Calculated properties

Task: estimate the DFT-HSE06 result for orthorhombic Ce1 Co1 Ge3 (Fmm2, no. 42).
Answer: calculated band gap 0.00 eV
When Ce1 Co1 Ge3 (I4mm) is measured, the band gap is 0 eV (a metal, no gap).

Q: What does r²SCAN+rVV10 give for triclinic C$_{10}$H$_{12}$N$_{4}$OS (P$\bar{1}$, no. 2)?
A: The elastic constant (C11) is 17.4 GPa, the elastic constant (C12) is 11.3 GPa, the elastic constant (C13) is 10.1 GPa, the elastic constant (C22) is 36.7 GPa, the elastic constant (C23) is 15.5 GPa and the elastic constant (C33) is 20.6 GPa.

Task: estimate the HSE06 with spin–orbit coupling result for orthorhombic As1 Au1 Se1 (Pca2$_{1}$, no. 29).
Answer: undoped conductivity over relaxation time (a, 600 K) 0.0097 ×10¹⁸ per Ω m s, undoped conductivity over relaxation time (a, 900 K) 0.17 ×10¹⁸ per Ω m s, undoped conductivity over relaxation time (b, 600 K) 0.0063 ×10¹⁸ per Ω m s, undoped conductivity over relaxation time (b, 900 K) 0.12 ×10¹⁸ per Ω m s, undoped conductivity over relaxation time (c, 600 K) 0.011 ×10¹⁸ per Ω m s and undoped conductivity over relaxation time (c, 900 K) 0.18 ×10¹⁸ per Ω m s

Q: What does DFT-r2SCAN give for orthorhombic Cs2 Ge1 Li2 O4 (Ibam, no. 72)?
A: The net magnetic moment is 0.00 μB/atom.

Q: What does DFT-r2SCAN give for monoclinic C1 F3 K1 O1 (P2$_{1}$/c, no. 14)?
A: The volume is 13.7 Å³/atom.

Task: estimate the r²SCAN+rVV10 result for Cs2TlCa2Cl7 (I4/mmm).
Answer: electron density of states mass 1.0 m_e, effective density of conduction states at 300 K 2.5e+19 per cm³, distance to the next conduction band 0.78 eV, hole mass 4.8 m_e, hole density of states mass 10 m_e and effective density of valence states at 300 K 8.2e+20 per cm³

Task: estimate the r²SCAN+rVV10 result for tetragonal Cd1 Sn1 Te4 Tl2 (I$\bar{4}$2m, no. 121).
Answer: band centre from the valence band top (filled shells, Sn 5s) -8.03 eV, electrons per atom (filled shells, Sn 5p) 2.3, electrons per atom (filled shells, Te 5s) 1.8, band centre from the valence band top (filled shells, Te 5s) -10.84 eV, electrons per atom (filled shells, Te 5p) 4.5 and band centre from the valence band top (filled shells, Te 5p) -2.16 eV

Q: What does DFT (LDA) give for tetragonal C1 Mn2 (I4/mcm, no. 140)?
A: The density of states within about 0.2 eV of the Fermi level is 1.194 states/eV per atom and the largest spin moment on one atom is 0.000 μB.

Task: estimate the DFT-r2SCAN result for tetragonal Ga6 La1 Y1 (P4/mmm, no. 123).
Answer: interband ε2 (3 eV) 10 and interband ε2 (5 eV) 7.0

Task: estimate the DFT-r2SCAN result for ScPt2Ga (Cmcm).
Answer: bulk modulus 160 GPa

Task: estimate the DFT-r2SCAN result for Mg3AgBi (P21/m).
Answer: states at the Fermi level per eV per atom of its element (Ag 4d) 0.029, states at the Fermi level per eV per atom of its element (Bi 6s) 0.024 and states at the Fermi level per eV per atom of its element (Bi 6p) 0.25

Task: estimate the DFT-HSE06 result for triclinic Bi6 O12 Tc1 (P$\bar{1}$, no. 2).
Answer: sizes of the largest moments within atomic spheres (Tc) 0.52 μB

Task: estimate the PET-OMat-S (machine-learned potential) result for rhombohedral As1 B4 In3 P6 (R3m, no. 160) (remark: without LO-TO splitting).
Answer: highest zone-center phonon frequency 755 cm-1

Task: estimate the DFT-r2SCAN result for tetragonal Ni1 Si1 Ta4 (P4/mcc, no. 124).
Answer: volume 15.8 Å³/atom

Q: What does DFT-r2SCAN give for rhombohedral Ir2 Pd1 Sc4 (R$\bar{3}$m, no. 166)?
A: The colour CIELAB (L*) is 77, the colour CIELAB (a*) is -3, the colour CIELAB (b*) is 10 and the colour CIELAB (C*) is 10.

Q: What does B3LYP give for rhombohedral Al7 As2 P3 Sb2 (R3m, no. 160)?
A: The calculated smallest direct gap is 1.730 eV.

Q: What does WC give for monoclinic Cu2 Mg1 S1 Se3 Si1 (Cm, no. 8) (under biaxial strain of +0.8% in the (001) plane)?
A: The mean electron effective mass is 0.15 m_e.

Task: estimate the DFT-r2SCAN result for the Pd$_{5}$B$_{2}$/AlGaN$_{2}$(0001) contact.
Answer: interface energy 1.22 J/m²

Q: What does r²SCAN+U give for tetragonal Fe1 Np1 O6 Ti1 (P4$_{2}$nm, no. 102)?
A: The energy above hull is 75 meV/atom, the density is 6.81 g/cm³ and the formation energy with spin-orbit coupling is -2.860 eV/atom.

Task: estimate the r²SCAN+rVV10 result for monoclinic Cr1 Rb1 Se4 Sn1 (Pm, no. 6).
Answer: bulk over shear modulus 1.76, longitudinal sound speed 3.50 km/s, transverse sound speed 1.99 km/s, mean sound speed 2.21 km/s, Debye temperature 214 K and minimum lattice thermal conductivity 0.44 W/(m K)

Task: estimate the DFT-PBEsol result for Pb3Hg2ZnS6 (P3m1).
Answer: formation energy -0.32 eV/atom

Q: What does r²SCAN+rVV10 give for a (20$\bar{1}$) slab of monoclinic Se6 Sn2 Te1 (C2/m, no. 12) (outermost layer 3 Se, subsurface Sn$_{2}$Te, from the bulk band edges)?
A: The surface ionization energy is 5.62 eV.

Task: estimate the HSE06 with spin–orbit coupling result for the Ge/In$_{0.25}$Ga$_{0.75}$As interface on a (110) GaAs substrate (remark: this method failed a lab check: barrier for electrons).
Answer: electron barrier from the first layer into the second -0.166 eV

Q: What does DFT-r2SCAN give for tetragonal Ge3 Nb4 W1 (I4/mcm, no. 140)?
A: The shear modulus is 110 GPa, the Young's modulus is 279 GPa, the Poisson ratio is 0.27, the density is 9.84 g/cm³, the hydrostatic bulk modulus is 205 GPa and the universal anisotropy index is 0.15.